Calculated properties

vdW-DF3-opt2 run on orthorhombic Cu3AsS4 (remark: doubtful: it includes the strain energy of another functional's geometry) finished: formation energy from the elements = -0.28 eV per atom; vs measured: formation enthalpy -172.2 kJ/mol (powder, 298 K, EMF)
DFT-r2SCAN run on CaCu3PdZn2 in Fmm2 finished: formation energy from the elements = -0.26 eV per atom
r²SCAN+U run on CeAgRb2Br6 in P21/c finished: formation energy from the elements = -1.81 eV per atom
r²SCANh run on ordered CdTe0.75Se0.25 in I-42m finished: formation energy from the elements = -0.66 eV per atom